Computed values

Q: What does r2SCAN+U+rVV10 give for Na3Fe4O8 in P-1 (remark: the magnetic order is undecided)?
A: The net spin moment is 0.60 μB per atom.

Task: estimate the SCAN+rVV10 result for Ti4GeSi in I422.
Answer: electronic DOS in a window of about ±0.2 eV centered on the Fermi energy 0.464 states/eV per atom

Task: estimate the r2SCAN meta-GGA result for Nb6FeRh in Pm-3.
Answer: d_NN(Nb–Nb) 2.55 Å, closest Nb–Fe contact distance 2.86 Å and closest Nb–Rh contact distance 2.87 Å

Task: estimate the r2SCAN meta-GGA result for AgPd2AuO4 in P2/m.
Answer: DOS(E_F) 0.069 per eV per atom

Q: What does r2SCAN+rVV10 give for Sr6As3O2 in I4/mmm?
A: The mean atoms-in-molecules (AIM) charge on Sr is 1.44 e, the mean atoms-in-molecules (AIM) charge on As is -1.86 e and the mean atoms-in-molecules (AIM) charge on O is -1.52 e.

Task: estimate the r2SCAN meta-GGA result for Sc2CoSi3 in Cm.
Answer: CIE L* 78, color coordinate a* 1, b* value 4 and chroma (C*_ab) 5

Q: What does r2SCAN meta-GGA give for double perovskite Ba2YOsO6?
A: The average QTAIM atomic volume of Ba is 22.6 Å3, the average QTAIM atomic volume of Y is 11.7 Å3, the average QTAIM atomic volume of Os is 10.5 Å3 and the average QTAIM atomic volume of O is 13.2 Å3.

Q: What does r2SCAN meta-GGA give for Y2AgSi2 in P4/mbm?
A: The E_f is -0.71 eV/atom.

Task: estimate the r2SCAN meta-GGA result for monoclinic KClO3 (remark: without LO-TO splitting).
Answer: highest Γ-point phonon frequency 988 cm⁻¹
As measured, it has a highest zone-centre phonon of 982 cm⁻¹ (Raman).

Q: What does r2SCAN meta-GGA give for Dy2Be2GeO7 in P-421m?
A: The compression modulus is 169 GPa.

Task: estimate the GAM result for AgIn2NiBiSb in C2 (under an applied pressure of 4 GPa).
Answer: average volume per atom 21.6 Å³ per atom

Q: What does r2SCAN meta-GGA give for 237Np Mössbauer spectroscopy of Rb3NpF8 in I4/mmm?
A: The Np Mössbauer isomer shift with respect to NpAl2 is -35 mm/s.

Q: What does r2SCAN shifted to the HSE06 gap give for Cs2RbPaO4 in P2/m?
A: The long-wavelength index of refraction is 1.84, the high-frequency dielectric constant ε_∞ is 3.38, the n(589 nm) is 1.87, the birefringence in the long-wavelength limit is 0.087, the birefringence at 589 nm is 0.093 and the V_d is 34.

Q: What does PET-OMAD-S (machine-learned potential) give for ordered AgCl0.5I0.5 in I-42d?
A: The modulus of rigidity (Hill average) is 3.91 GPa, the E_VRH is 11.30 GPa, the elastic tensor component C11 is 36.55 GPa, the elastic tensor component C12 is 32.68 GPa, the elastic tensor component C13 is 34.03 GPa and the elastic tensor component C33 is 39.20 GPa.

Q: What does r2SCAN meta-GGA give for ordered CaTe0.5S0.5 in R-3m?
A: The r2SCAN-calculated gap in the absence of spin-orbit effects is 1.72 eV.

Task: estimate the r2SCAN+rVV10 result for a random solid solution of ZnIn2SeTe3 in I-4.
Answer: energy of mixing 10.2 meV/atom, regular solution parameter Ω 0.096 eV per shared site, ρ 5.65 g/cc and unit-cell volume increase over the Vegard value 0.3 %